Simulation summary

## Hf2NiAg in Fm-3m, #225
PBEsol+DMFT results
Sommerfeld constant: 11.216 mJ/(mol K²)

## Ni3ZnC in Pm-3m, #221, -0.8% biaxial strain in the (001) plane
PBEsol+DMFT results
Sommerfeld constant: 11.930 mJ/(mol K²)

## YCu2O4 in I41/a, #88
PBEsol+DMFT results
Sommerfeld constant: 18.725 mJ/(mol K²)

## VPt2Ni in F222, #22
PBEsol+DMFT results
Sommerfeld constant: 13.504 mJ/(mol K²)

## RhPt in Pm-3m
PBEsol+DMFT results
Sommerfeld constant: 8.716 mJ/(mol K²)

## Ta3FeRh2 in P4/mmm, on the lattice of Hf3FeRh2
PBEsol+DMFT results
Sommerfeld constant: 33.156 mJ/(mol K²)

## CrCo2(001) in Cmcm, #63, 5.9 Å film
PBEsol+DMFT results
Sommerfeld constant: 18.522 mJ/(mol K²)

## TiNbCu4Al2 in P4/mmm
PBEsol+DMFT results
Sommerfeld constant: 18.024 mJ/(mol K²)

## PdTe2 in P-3m1
PBEsol+DMFT results
Sommerfeld constant: 3.723 mJ/(mol K²)
expt.: Sommerfeld coefficient 6 mJ/(mol K²) (from 0.4 to 3 K, from the normal state's heat capacity, on a single crystal)

## Nb3Pt2 in P63/mmc
PBEsol+DMFT results
Sommerfeld constant: 15.040 mJ/(mol K²)

## WCo in Pmma
PBEsol+DMFT results
Sommerfeld constant: 4.788 mJ/(mol K²)

## Ti3RuPd4 in P4/mmm, #123
PBEsol+DMFT results
Sommerfeld constant: 11.888 mJ/(mol K²)